Ba₂V₃O₉ (barium vanadium oxide) in P2₁, no. 4 / r2SCAN+U / highest phonon frequency ω_max 969 cm^-1 / frequency of the highest longitudinal optical (LO) mode at the Γ point 963 cm^-1 / DOS-weighted average phonon frequency ωav 367 cm^-1 / ΘD from the first moment of the phonon DOS 704 K / largest phonon band gap 180 cm^-1 / ZPVE 68.2 meV/atom
Y₂Co(SO₄)₂(TeO₃)₂ in P1̄, no. 2 / r2SCAN+U / highest phonon frequency ω_max 1204 cm^-1 / frequency of the highest longitudinal optical (LO) mode at the Γ point 1202 cm^-1 / DOS-weighted average phonon frequency ωav 426 cm^-1 / ΘD from the first moment of the phonon DOS 818 K / largest phonon band gap 221 cm^-1 / ZPVE 79.3 meV/atom
MnV3O9 in C2/c / r2SCAN+U / highest phonon frequency ω_max 1030 cm^-1 / frequency of the highest longitudinal optical (LO) mode at the Γ point 1029 cm^-1
C3H5NS2 in P-1 / r2SCAN+rVV10 / highest phonon frequency ω_max 3250 cm^-1 / frequency of the highest longitudinal optical (LO) mode at the Γ point 3250 cm^-1 / DOS-weighted average phonon frequency ωav 1094 cm^-1 / ΘD from the first moment of the phonon DOS 2099 K / largest phonon band gap 1445 cm^-1 / ZPVE 203.5 meV/atom
SrNi₂As₂ (strontium nickel arsenide) in I4/mmm, no. 139 / r²SCAN / highest phonon frequency ω_max 240 cm^-1 / DOS-weighted average phonon frequency ωav 145 cm^-1 / ΘD from the first moment of the phonon DOS 279 K / largest phonon band gap 0 cm^-1 / ZPVE 27.0 meV/atom / constant-volume specific heat (Cv, 298 K) 0.335 kJ/(kg K) [experimental value: Debye temperature 244 K (ThCr2Si2-type tetragonal, single crystal, calorimetric, specific heat)]
Tl₃V₅O₁₄ (thallium vanadium oxide) in P31m, no. 157 / r²SCAN / highest phonon frequency ω_max 1052 cm^-1 / frequency of the highest longitudinal optical (LO) mode at the Γ point 1050 cm^-1 / DOS-weighted average phonon frequency ωav 355 cm^-1 / ΘD from the first moment of the phonon DOS 681 K / largest phonon band gap 121 cm^-1 / ZPVE 66.0 meV/atom
NaCl-type tin monosulfide / r²SCAN (remark: may be too low, without LO-TO splitting) / highest phonon frequency ω_max 243 cm^-1
Ba₃Bi(BO₃)₃ in R3̄, no. 148 / r²SCAN / highest phonon frequency ω_max 1317 cm^-1 / frequency of the highest longitudinal optical (LO) mode at the Γ point 1317 cm^-1 / DOS-weighted average phonon frequency ωav 427 cm^-1 / ΘD from the first moment of the phonon DOS 820 K / largest phonon band gap 228 cm^-1 / ZPVE 79.5 meV/atom
Ca₂WO₅ (calcium tungsten oxide) in C2, no. 5 / r²SCAN / highest phonon frequency ω_max 910 cm^-1 / frequency of the highest longitudinal optical (LO) mode at the Γ point 864 cm^-1 / DOS-weighted average phonon frequency ωav 358 cm^-1 / ΘD from the first moment of the phonon DOS 687 K / largest phonon band gap 57 cm^-1 / ZPVE 66.6 meV/atom
AgMnF₆ (silver manganese fluoride) in P1̄, no. 2 / r2SCAN+U / highest phonon frequency ω_max 716 cm^-1 / frequency of the highest longitudinal optical (LO) mode at the Γ point 716 cm^-1 / DOS-weighted average phonon frequency ωav 300 cm^-1 / ΘD from the first moment of the phonon DOS 575 K / largest phonon band gap 44 cm^-1 / ZPVE 55.7 meV/atom
Cu2Si2AsP3 in C2 / r²SCAN / highest phonon frequency ω_max 463 cm^-1 / DOS-weighted average phonon frequency ωav 254 cm^-1 / ΘD from the first moment of the phonon DOS 487 K / largest phonon band gap 51 cm^-1 / ZPVE 47.2 meV/atom / constant-volume specific heat (Cv, 298 K) 0.491 kJ/(kg K)
InGaIrO6 in P-31c / r²SCAN / highest phonon frequency ω_max 736 cm^-1 / DOS-weighted average phonon frequency ωav 378 cm^-1 / ΘD from the first moment of the phonon DOS 725 K / largest phonon band gap 31 cm^-1 / ZPVE 70.2 meV/atom / constant-volume specific heat (Cv, 298 K) 0.353 kJ/(kg K)
YBi2IrO8 in Cmmm / r²SCAN (remark: has imaginary modes; may be too low, without LO-TO splitting) / highest phonon frequency ω_max 639 cm^-1
La₃AlO₆ (lanthanum aluminum oxide) in Cmc2₁, no. 36 / r²SCAN / highest phonon frequency ω_max 758 cm^-1 / frequency of the highest longitudinal optical (LO) mode at the Γ point 758 cm^-1 / DOS-weighted average phonon frequency ωav 317 cm^-1 / ΘD from the first moment of the phonon DOS 608 K / largest phonon band gap 87 cm^-1 / ZPVE 58.9 meV/atom
MgCd₃O₄ (magnesium cadmium oxide) in P4̄3m, no. 215 / r²SCAN / highest phonon frequency ω_max 559 cm^-1 / frequency of the highest longitudinal optical (LO) mode at the Γ point 554 cm^-1 / DOS-weighted average phonon frequency ωav 292 cm^-1 / ΘD from the first moment of the phonon DOS 560 K / largest phonon band gap 83 cm^-1 / ZPVE 54.3 meV/atom
AgIrCl2F4 in C2/m / r²SCAN (remark: may be too low, without LO-TO splitting) / highest phonon frequency ω_max 603 cm^-1